When IrTi4Zr [C2/m] is calculated with PBEsol+DMFT, the Sommerfeld coefficient γ is 21.246 mJ/(mol K²).
We ran PBEsol+DMFT on Ag3Ni5 [Fmmm] (uniaxially strained by -2.4% along [100]) and found that its Sommerfeld coefficient γ is 129.12 mJ/(mol K²).
We ran DFT (r2SCAN) on NbIr3Al2 [P4/mmm] and found that its E_above_hull is 0.0 meV per atom, its cohesive energy is 6.77 eV/atom, its N(E_F) is 0.28 per eV per atom, its unrenormalised electronic heat capacity coefficient is 3.96 mJ/(mol K²), its density is 14.09 g cm⁻³ and its ΔE_f with SOC is -0.924 eV/atom.
We ran PBEsol+DMFT on SbVZr [I4/mmm] and found that its Sommerfeld coefficient γ is 5.127 mJ/(mol K²).
We ran DFT (r2SCAN) on Y5Sn4 [P63/mcm] and found that its E_above_hull is 70 meV per atom, its cohesive energy is 4.56 eV/atom, its N(E_F) is 0.55 per eV per atom, its unrenormalised electronic heat capacity coefficient is 11.70 mJ/(mol K²), its density is 6.14 g cm⁻³ and its ΔE_f with SOC is -0.824 eV/atom.
We ran r2SCAN+rVV10 on AsBa2CuO [P21/m] and found that its phonon entropy at 50 K is 26.5 J/(mol K), its phonon entropy at 100 K is 75.0 J/(mol K), its phonon entropy at 200 K is 145.5 J/(mol K), its phonon entropy at 298 K is 191.5 J/(mol K), its phonon entropy at 600 K is 276.0 J/(mol K) and its phonon entropy at 1000 K is 339.5 J/(mol K).
We ran DFT (r2SCAN) on Sr2LaZn6 [P6/mmm] and found that its E_above_hull is 21 meV per atom, its cohesive energy is 2.09 eV/atom, its N(E_F) is 0.83 per eV per atom, its unrenormalised electronic heat capacity coefficient is 17.55 mJ/(mol K²) and its density is 5.37 g cm⁻³.
We ran DFT (r2SCAN) on Ca2Zn3 [Cmcm] and found that its E_above_hull is 21 meV per atom, its cohesive energy is 1.99 eV/atom, its N(E_F) is 0.68 per eV per atom, its unrenormalised electronic heat capacity coefficient is 8.00 mJ/(mol K²) and its density is 3.92 g cm⁻³.
When 2H-MoTe2 [P63/mmc] is calculated with r2SCAN+rVV10, the mean atomic volume V_at (T = 300 K) is 25.89 Å3/atom, the density ρ at T = 300 K is 7.51 g cm⁻³, the static bulk modulus is 33 GPa, the bulk modulus B at 0 K is 33 GPa, the bulk modulus B at 300 K is 31 GPa and the Cp at 300 K is 71.1 J/(mol K). Experimentally, it has a volume of 24.96 Å³/atom (diffraction), a density of 7.7 g/cm³ and a bulk modulus of 39.4 GPa (by x-ray diffraction under pressure, on a powder).
We ran PBEsol+DMFT on the (111) surface of Ti3Sb [Pm-3m] (4.7 Å film) and found that its Sommerfeld coefficient γ is 24.152 mJ/(mol K²).
We ran DFT (r2SCAN) on TaV3Ga2 [C2/m] and found that its E_above_hull is 129 meV per atom, its cohesive energy is 4.79 eV/atom, its N(E_F) is 0.51 per eV per atom, its unrenormalised electronic heat capacity coefficient is 7.14 mJ/(mol K²), its density is 9.00 g cm⁻³ and its ΔE_f with SOC is -0.177 eV/atom.
When Ra2FeThO6 [Fm-3m] is calculated with r2SCAN+U, the E_above_hull is 60 meV per atom, the N(E_F) is 0.16 per eV per atom, the unrenormalised electronic heat capacity coefficient is 3.8 mJ/(mol K²), the density is 8.87 g cm⁻³ and the ΔE_f with SOC is -2.853 eV/atom.
We ran DFT-PBEsol on B2InSc6Sn [Fm-3m] and found that its mean coefficient of linear thermal expansion at T = 300 K is 9.083 ppm/K, its average Grüneisen parameter at 300 K is 1.254, its C_P(T = 300 K) is 224.8 J/(mol K) and its S(298.15 K) is 289.7 J/(mol K).
When AgO2Pd [Pmmm] is calculated with PBEsol+DMFT, the Sommerfeld coefficient γ is 4.468 mJ/(mol K²).
When LaNbRuGe2 [I-4m2] is calculated with DFT (r2SCAN), the E_above_hull is 103 meV per atom, the cohesive energy is 5.50 eV/atom, the N(E_F) is 0.66 per eV per atom, the unrenormalised electronic heat capacity coefficient is 7.80 mJ/(mol K²) and the density is 8.03 g cm⁻³.
We ran DFT (r2SCAN) on Ga6PAs4Sb [Pmm2] and found that its lowest q = 0 optical phonon frequency ν_opt (minus sign if imaginary) is 32.26 1/cm, its mean coefficient of linear thermal expansion at T = 300 K is 5.583 ppm/K, its average Grüneisen parameter at 300 K is 0.721, its C_P(T = 300 K) is 277.9 J/(mol K) and its S(298.15 K) is 393.7 J/(mol K).